clausthalite (PbSe): theory against experiment

### Pressure slope of the gap
| source | value | notes |
|---|---|---|
| r2SCAN+rVV10 | -63 meV/GPa | calculated |
| experiment | -80 meV/GPa | - |
| experiment | -86 meV/GPa | 300 K, direct gap |
| experiment | -91 meV/GPa | conduction minimum at L |

### C44
| source | value | notes |
|---|---|---|
| r2SCAN | 18.3 GPa | calculated |
| HSE06 | 19 GPa | calculated |
| GFN1-xTB (tight binding) | 18.19 GPa | calculated |
| rVV10 | 16.5 GPa | calculated |
| PBE | 17.32 GPa | calculated |
| RPBE | 17.1 GPa | calculated |
| optB88-vdW | 17.12 GPa | calculated |
| PW91 | 16.37 GPa | calculated |
| CHGNet 0.3.0 (machine-learned potential) | 3.65 GPa | calculated |
| rVV10+SOC | 15.56 GPa | calculated |
| revTPSS | 15.4 GPa | calculated |
| PBE0 | 19.1 GPa | calculated |
| LDA | 17.91 GPa | calculated |
| PBEsol | 17.53 GPa | calculated |
| experiment | 15.9 GPa | 300 K |

### C12
| source | value | notes |
|---|---|---|
| HSE06 | 13.18 GPa | calculated |
| BEEF-vdW | 11.8 GPa | calculated |
| r2SCAN+D3 | 12.1 GPa | calculated |
| vdW-DF3-opt2 | 10.7 GPa | calculated |
| HSEsol | 12.7 GPa | calculated |
| RPBE | 12.13 GPa | calculated |
| OFR2 | 12.5 GPa | calculated |
| r2SCAN | 13.41 GPa | calculated |
| revPBE+D3 | 7 GPa | calculated |
| vdW-DF-cx | 10.3 GPa | calculated |
| PBEsol | 11.55 GPa | calculated |
| PBE0 | 13.7 GPa | calculated |
| LDA | 11.92 GPa | calculated |
| r2SCANh | 13.8 GPa | calculated |
| experiment | 19.3 GPa | rock salt, 298 K |
| experiment | 19 GPa | cubic |
| experiment | 19.8 GPa | rock salt, 195.8 K |
| experiment | 19.7 GPa | rock salt, 77.4 K |

### Entropy at 300 K
| source | value | notes |
|---|---|---|
| LDA | 98.52 J/(K mol PbSe) | calculated |
| PBEsol | 101.4 J/(K mol PbSe) | calculated |
| PET-OMAD-S (machine-learned potential) | 105.3 J/(K mol PbSe) | calculated |
| PBE | 104.6 J/(K mol PbSe) | calculated |
| experiment | 24.2 cal/(mol K) | standard entropy, 298 K |
| experiment | 102.5 J/(mol K) | standard entropy, 298.15 K, evaluated compilation |

### Direct gap
| source | value | notes |
|---|---|---|
| GW (G0W0 from r2SCAN) | 0.87 eV | calculated |
| PBE | 0.43 eV | calculated |
| r2SCAN | 0.67 eV | calculated |
| GW (G0W0 from PBE) | 0.59 eV | calculated |
| G0W0 from r2SCAN, plus r2SCAN's shift by spin-orbit coupling, on the r2SCAN+rVV10 structure | 0.32 eV | calculated |
| GW (G0W0 from PBEsol) | 0.59 eV | calculated |
| GW (G0W0 from HSE06) | 0.94 eV | calculated |
| mBJ | 1.01 eV | calculated |
| DD-r2SCANH+SOC | 0.16 eV | calculated |
| HSE06 | 0.72 eV | calculated |
| PBE0 | 1.35 eV | calculated |
| PBEsol | 0.17 eV | calculated |
| B3PW91 | 1.13 eV | calculated |
| LDA | 0.26 eV | calculated |
| experiment | 0.29 eV | smallest direct gap, rocksalt, 300 K, direct |

### Melting point
| source | value | notes |
|---|---|---|
| PBEsol | 1274 K | calculated |
| r2SCAN | 1304 K | calculated |
| experiment | 1081 °C, or 1354 K | cubic |
| experiment | 1065 °C, or 1338 K | congruent, liquidus maximum at 50.005 at.% Se |
| experiment | 1076 °C, or 1349 K | clausthalite, congruent |

### Shear modulus
| source | value | notes |
|---|---|---|
| MS2 | 29.8 GPa | calculated |
| PBE0 | 30.3 GPa | calculated |
| optB86b-vdW | 28.9 GPa | calculated |
| OFR2 | 30.8 GPa | calculated |
| vdW-DF2 | 23.8 GPa | calculated |
| PBEsol | 30.3 GPa | calculated |
| r2SCAN | 29.6 GPa | calculated |
| AM05 | 29.54 GPa | calculated |
| PBE | 27.34 GPa | calculated |
| LDA | 32.21 GPa | calculated |
| HSE06 | 30 GPa | calculated |
| SCAN | 29.8 GPa | calculated |
| optB88-vdW | 28 GPa | calculated |
| rSCAN | 29.73 GPa | calculated |
| experiment | 25.3 GPa | 300 K, ultrasonic pulse-echo |
| experiment | 26.2 GPa | isotropic average of measured elastic constants |
| experiment | 25.4 GPa | - |
| experiment | 25.9 GPa | clausthalite |

### Grüneisen parameter at 300 K
| source | value | notes |
|---|---|---|
| PET-OMAD-S (machine-learned potential) | 2.192 | calculated |
| r2SCAN+rVV10 | 2.33 | calculated |
| r2SCAN+rVV10, quasi-harmonic to first order | 2.33 | calculated |
| LDA | 1.962 | calculated |
| PBEsol | 2.056 | calculated |
| PBE | 2.436 | calculated |
| experiment | 2 | powder, 298 K, thermodynamic |
| experiment | 1.65 | NaCl type |

### Young's modulus
| source | value | notes |
|---|---|---|
| SCAN | 75.2 GPa | calculated |
| HSE06 | 75.23 GPa | calculated |
| PBEsol | 76.55 GPa | calculated |
| PBE0 | 76.2 GPa | calculated |
| r2SCAN+D4 | 76.1 GPa | calculated |
| PW91 | 67.82 GPa | calculated |
| optB86b-vdW | 73.2 GPa | calculated |
| r2SCAN+D3 | 77.2 GPa | calculated |
| PBE+D3 | 74.5 GPa | calculated |
| PET-OMAD-S (machine-learned potential) | 56.38 GPa | calculated |
| LDA | 81.74 GPa | calculated |
| AM05 | 74.19 GPa | calculated |
| r2SCAN | 74.42 GPa | calculated |
| PBE | 68.7 GPa | calculated |
| experiment | 64.3 GPa | polycrystal, resonant ultrasound spectroscopy |
| experiment | 65.2 GPa | 300 K, from measured sound speeds, ultrasonic pulse-echo |
| experiment | 66.9 GPa | clausthalite |
| experiment | 64.8 GPa | - |

### Bulk modulus
| source | value | notes |
|---|---|---|
| r2SCAN+D4 | 52.1 GPa | calculated |
| HSE06 | 51 GPa | calculated |
| optB88-vdW | 49.6 GPa | calculated |
| AM05 | 50.64 GPa | calculated |
| PBE | 46.94 GPa | calculated |
| PBEsol | 53.89 GPa | calculated |
| vdW-DF2 | 40.3 GPa | calculated |
| PBE0 | 52.3 GPa | calculated |
| HISS | 54.22 GPa | calculated |
| PBE+D3 | 51.7 GPa | calculated |
| vdW-DF3-opt2 | 51.8 GPa | calculated |
| LDA | 58.9 GPa | calculated |
| RPA, on the r2SCAN+rVV10 structure | 55.7 GPa | calculated |
| r2SCAN | 51.9 GPa | calculated |
| experiment | 54.1 GPa | 298 K |
| experiment | 48.5 GPa | - |
| experiment | 54 GPa | clausthalite |